## Ba3Sr2Pd (Immm)
r2SCAN meta-GGA results
remark: metallic, and in good metals electrons carry most of the heat
Pugh's ratio B/G: 1.83
longitudinal acoustic velocity: 2.44 km s⁻¹
transverse sound velocity: 1.37 km s⁻¹
mean sound velocity vm: 1.53 km s⁻¹
Debye temperature (ΘD): 121 K
amorphous limit of the lattice thermal conductivity: 0.20 W m⁻¹ K⁻¹

## ZrTi2Ni2Pd2As4 (#6)
r²SCAN with spin–orbit coupling results
remark: The undoped crystal's own electrons and holes change the coefficient by 10 μV/K or more up to 10²⁰ per cm³ at 300 K, up to 10²¹ at 600 K and up to 10²¹ at 900 K, and the second set's often at heavier doping and lower temperature too. Those values, of which some even have their sign reversed, hang on the overlap, and on giving electrons and holes the same relaxation time. r2SCAN can close a real gap. HSE06 gives these bands no gap
undoped electrical conductivity over relaxation time along the best-conducting direction at room temperature: 19 ×10¹⁸ per Ω m s
undoped electrical conductivity over relaxation time along the best-conducting direction at 600 K: 26 ×10¹⁸ per Ω m s
undoped electrical conductivity over relaxation time along the best-conducting direction at 900 K: 34 ×10¹⁸ per Ω m s
σ2/τ (undoped, 300 K): 12 ×10¹⁸ per Ω m s
σ2/τ (undoped, 600 K): 18 ×10¹⁸ per Ω m s
σ2/τ (undoped, 900 K): 22 ×10¹⁸ per Ω m s

## Y2Ag2TeSe3 (#8), electrons in the conduction band
r²SCAN with spin–orbit coupling results
peak thermoelectric power factor per relaxation time at room temperature: 6.5 ×10¹⁰ W/(m K² s)
peak thermoelectric power factor per relaxation time at 600 K: 23 ×10¹⁰ W/(m K² s)
peak thermoelectric power factor per relaxation time at 900 K: 44 ×10¹⁰ W/(m K² s)

## baddeleyite (ZrO2), Ba_Zr
HSE06 hybrid DFT results
remark: the host may rearrange around Ba_Zr(+2); a lower state of Ba_Zr(+2) may be missing; shallow levels aren't counted
highest stable charge state: 2 e

## fcc In
WC results
average volume per atom: 25.8 Å^3/atom
expt.: In (I4/mmm): volume 25.49 Å³/atom (diffraction)

## Ca2Ag3In5 intermetallic (#36)
r2SCAN meta-GGA results
ħω_p: 3.83 eV
r.m.s. Fermi speed: 6.04 ×10⁵ m/s
product of electrical resistivity ρ and carrier mean free path λ: 21.7 ×10⁻¹⁶ Ω m²
minimum plasma frequency: 2.58 eV
maximum plasma frequency: 4.71 eV
resistivity–mean free path product along the best axis: 15.2 ×10⁻¹⁶ Ω m²

## Ba4InIr3O12 (C2/m), (001) surface, ending in In over O and, on the other side, ending in O over BaO2
r2SCAN meta-GGA results
γ_avg: 1.11 J/m²
mean tensile surface stress averaged over in-plane directions: 0.8 N/m

## sodium lithium nickel oxide (Na2LiNi3O6) (#2)
r²SCAN+U results
net spin moment: 0.00 μB/atom

## Sr3AlSn2 (Pnma)
r2SCAN meta-GGA results
average volume per atom: 34.5 Å^3/atom

## NbWMn6 intermetallic (#129)
r2SCAN meta-GGA results
calculated band-gap energy: 0.00 eV

## Y2PtAg intermetallic (#225)
r2SCAN meta-GGA results
average QTAIM atomic volume of Y: 15.5 Å³
average QTAIM atomic volume of Pt: 32.0 Å³
average QTAIM atomic volume of Ag: 25.7 Å³

## ZrS (P63/mmc)
r2SCAN meta-GGA results
remark: metallic, and in good metals electrons carry most of the heat
Pugh's ratio B/G: 1.86
longitudinal acoustic velocity: 6.59 km s⁻¹
transverse sound velocity: 3.69 km s⁻¹
mean sound velocity vm: 4.10 km s⁻¹
Debye temperature (ΘD): 469 K
amorphous limit of the lattice thermal conductivity: 1.1 W m⁻¹ K⁻¹

## NbPd6Cu intermetallic (#38), +2% (010) biaxial strain
r2SCAN meta-GGA results
a-axis lattice constant: 7.895 Å
unit cell dimension b: 5.438 Å
unit-cell parameter c: 16.89 Å
crystallographic density Dx: 10.92 g cm⁻³
average nearest-neighbor distance: 2.715 Å
shortest Pd–neighbor distance in the first coordination shell: 2.696 Å

## Cu2SnSiO6 (#25), +0.75% shear deformation between [100] and [010]
PET-OMat-S (machine-learned potential) results
remark: not the ground state; without LO-TO splitting
maximum zone-center phonon frequency (no LO-TO splitting): 893 cm^-1

## iron oxide (Fe32O35) (#1)
r²SCAN+U results
heat of formation: -1.46 eV per atom

## Bi3SbO7 (110) surface (#2)
r2SCAN meta-GGA results
surface ionization potential: 4.97 eV